Simulation summary

| Formula | Space group | Case | Theory | Remark | Theoretical band gap [eV] | observed |
|---|---|---|---|---|---|---|
| trigonal LiTlO₂ | P3m1 | - | hybrid DFT (HSE06) | - | 0.93 | - |
| tetragonal B₂NP | P4̄m2 | -1% strain applied along the [001] axis | GW (G₀W₀@PBEsol) | - | 1.27 | - |
| zircon-type PrVO₄ | - | - | hybrid DFT (HSE06) | 4f levels left out | 4.53 | band gap 3.06 eV (optical absorption) |
| ZrSnS2Se2 | P3m1 | - | B3LYP | - | 1.69 | - |